First-principles data

Compound & Symmetry & System & experimental value & Method & Remark & Result \\
\hline
Bi$_{2}$Sr$_{4}$O & I4mm & - & - & r2SCAN + spin-orbit coupling & The undoped crystal's own electrons and holes change the coefficient by 10 μV/K or more up to 10¹⁸ per cm³ at 900 K, and the second set's often at heavier doping and lower temperature too. Those values hang on the gap, and on giving electrons and holes the same relaxation time. r2SCAN usually makes a gap too narrow. HSE06 gives these bands a gap of 0.88 eV & thermoelectric power of the undoped crystal parallel to the a axis at 600 K -69 uV/K; thermoelectric power of the undoped crystal parallel to the a axis at 900 K -52 uV/K; S$_{c}$ (undoped, 600 K) -52 uV/K; S$_{c}$ (undoped, 900 K) -4 uV/K \\
Tl2BaMoBr8 & P2/m & - & - & r2SCAN+U+rVV10 & - & total magnetic moment per atom 0.17 Bohr magnetons per atom \\
UPaRb$_{2}$Se$_{6}$ & Fm-3m & - & - & r2SCAN+rVV10 & - & m$_{e}$* 2.50 m0 \\
amorphous Nd0.6Al0.4O1.5 on InAlAs2 & - & - & - & r2SCAN with hybrid band edges & a learned potential made the glass; this method failed its lab check; 4f levels left out & electron barrier from InAlAs$_{2}$ into Nd$_{0.6}$Al$_{0.4}$O$_{1.5}$ 1.884 eV; hole barrier from InAlAs$_{2}$ into Nd$_{0.6}$Al$_{0.4}$O$_{1.5}$ 2.581 eV \\
PbSb2O6-type calcium metaantimonate & - & W substitutional on Sb & - & DD-RSH-CAM & - & charge-state transition level (0/+) referenced to the VBM 4.44 eV \\
tetragonal barium tungstate & - & - & highest zone-centre phonon = 925 cm⁻¹ (spontaneous Raman) & PBE+D3 & without LO-TO splitting & ω$_{max}$(Γ) 911 cm-1 \\
ScPSe$_{2}$S$_{2}$ & P-1 & - & - & r2SCAN+rVV10 & - & shear modulus μ 14.3 GPa; elastic modulus 34.8 GPa; Poisson ratio 0.22; ρ 3.44 g/cm³; bulk modulus under hydrostatic loading 17.8 GPa; universal elastic anisotropy index 3.7 \\
Pb$_{2}$TcTh$_{6}$ & P-62m & - & - & r2SCAN & - & L* value 83; CIELAB a* 1; CIELAB b* 3; chroma C* 3 \\
K$_{2}$Ca$_{2}$SbBi & P4mm & - & - & HISS+SOC & - & lowest optical phonon frequency at Γ (imaginary shown as negative) 46.73 cm-1 \\
α-germanium & - & I on a lattice site, in the growth that favours it most & - & r2SCAN with HSE06 band edges & further charges may be stable & ΔH$_{f}$ (E$_{F}$ = E$_{VBM}$ + E$_{g}$/2) 4.71 eV \\
NiCs$_{2}$IClBr$_{2}$ & Pm & - & - & PBEsol+DMFT & - & maximum long-time d-shell magnetic moment in the paramagnetic phase 1.842 μB; largest instantaneous d-shell magnetic moment 1.885 μB \\
FeMg$_{2}$SrH$_{8}$ & P-3m1 & at 300 K & - & r2SCAN & - & lattice thermal conductivity along the a axis within a single 100 nm grain 6.0 W m⁻¹ K⁻¹; b-axis κ$_{ph}$ within one 100 nm crystallite 6.0 W m⁻¹ K⁻¹; lattice thermal conductivity κ$_{L}$ of an individual 100 nm crystallite along the c axis 2.8 W m⁻¹ K⁻¹ \\
La$_{4}$B$_{3}$C$_{4}$ & P2/m & - & - & r2SCAN & - & C44 13.4 GPa; C55 39.1 GPa; C66 62.9 GPa; C15 -0.3 GPa; C25 -1.5 GPa; C35 31.1 GPa \\
CoCaSi$_{3}$ & Cmmm & - & - & r2SCAN & - & Co quadrupolar coupling magnitude 42.3 MHz; highest zero-field quadrupole resonance frequency of the Co nuclei 9.06 MHz \\
NiPTe & Pmn2$_{1}$ & - & - & r2SCAN & - & occupation n_5p per Te atom 4.0; centroid of the occupied Te 5p PDOS (E$_{F}$ = 0) -4.30 eV \\
Mg4Cl3FAt4 & I-42m & - & - & r2SCAN+rVV10+SOC & - & calculated band gap E$_{g}$ 1.48 eV \\
C20H20S4Sn & I-4 & - & - & HSE06 & - & calculated band gap E$_{g}$ 4.65 eV \\
AlPd$_{4}$Si & Pnma & - & - & r2SCAN & - & heat of formation -0.72 eV per atom \\
CoVNb & Cmcm & - & - & r2SCAN & the magnetic order is undecided & total magnetic moment per atom 0.00 Bohr magnetons per atom \\
NiRh8 & I4/mmm & - & - & r2SCAN & - & ρλ along the worst axis 6.85 ×10⁻¹⁶ Ω m² \\
Sr2Pd4AuGe3 & P-4m2 & - & - & r2SCAN & - & plasma energy 4.60 eV; root mean square (RMS) electron velocity on the Fermi surface 6.06 ×10⁵ m/s; product of electrical resistivity ρ and carrier mean free path λ 14.5 ×10⁻¹⁶ Ω m²; minimum plasma frequency 3.16 eV; maximum plasma frequency 5.18 eV; resistivity × MFP along the best axis 11.5 ×10⁻¹⁶ Ω m² \\
Y$_{2}$B$_{3}$C & Pmm2 & - & - & r2SCAN & - & interband imaginary permittivity ε″ at 3 eV 12; interband imaginary permittivity ε″ at 5 eV 7.0 \\
Mg2ZnSb6 & I4122 & temperature: 300 & - & Boltzmann equation in PET-MAD, on a structure that the potential relaxed and DFT didn't & - & mean phonon thermal conductivity κ$_{ph}$ at 300 K from the Peierls-Boltzmann equation with a learned interatomic potential 1.88 W m⁻¹ K⁻¹; highest principal lattice thermal conductivity at 300 K from the Peierls–Boltzmann equation with a machine-learned force field 2.21 W m⁻¹ K⁻¹; lattice thermal conductivity along the least conductive direction at 300 K (BTE, machine-learned potential) 1.72 W m⁻¹ K⁻¹; κ$_{ph}$ anisotropy ratio (max/min, 300 K, MLFF + BTE) 1.29; isotropic average of κ$_{l}$ at 300 K in the absence of isotopic disorder (MLFF-based Boltzmann transport calculation) 1.90 W m⁻¹ K⁻¹; average phonon linewidth-to-frequency ratio at 300 K from the Boltzmann transport equation with a machine-learned interatomic potential 1.89 % \\
AlGa$_{2}$NP$_{2}$ & Imm2 & - & - & N12 & - & B$_{0}$ 111 GPa \\
manganese(II) tungstate & I4$_{1}$md & - & MnWO4 (huebnerite, P2/c): density = 7.228 g/cm³ (X-ray density) & r2SCAN+U & - & ρ 7.17 g/cm³ \\
Li$_{10}$N$_{3}$I & P-6m2 & - & - & r2SCAN & - & m$_{e}$* 0.43 m0 \\
wurtzite ZnO & P63mc & vacancy of Zn next to interstitial H & - & HSE06 & - & charge-state transition level (0/+) referenced to the VBM 0.23 eV; charge-state transition level (0/+) under the CBM 2.30 eV; charge-state transition level (−/0) referenced to the VBM 0.65 eV; charge-state transition level (−/0) under the CBM 1.88 eV \\
AlCu$_{3}$Pd$_{4}$ & I4/mmm & - & - & r2SCAN & - & absorption cross section per particle volume (C$_{abs}$/V) for a small sphere immersed in water, 400 to 700 nm 21 μm²/μm³; absorption cross section per particle volume (C$_{abs}$/V) for a small sphere immersed in water, 700 to 1350 nm 4.6 μm²/μm³ \\
Sr2CePuN4 & P2/m & - & - & r2SCAN & - & convex hull distance ΔE$_{hull}$ 8 meV atom⁻¹; energy of cohesion 5.10 eV per atom; ρ 7.59 g/cm³; DFT+SOC formation energy -1.376 eV per atom \\
HfNi$_{6}$Ge$_{4}$ & P-6m2 & - & - & WC & - & near-Fermi-level density of states (DOS, window half-width ≈ 0.4 eV) 0.510 states/eV per atom \\
BiCa$_{3}$As & Pmmn & - & - & r2SCAN+rVV10 & without LO-TO splitting & ω$_{max}$(Γ) 256 cm-1 \\
ZrBi$_{2}$CaO$_{6}$ & R3 & - & - & MS2 & - & strong optical absorption onset E$_{onset}$ at 10 μm⁻¹ 3.430 eV; 589 nm reflectivity 18.78 %; refractive index at a wavelength of 589 nm 2.529; k at 589 nm 0.000; refractive index at a wavelength of 193 nm 1.853; k at 193 nm 1.859 \\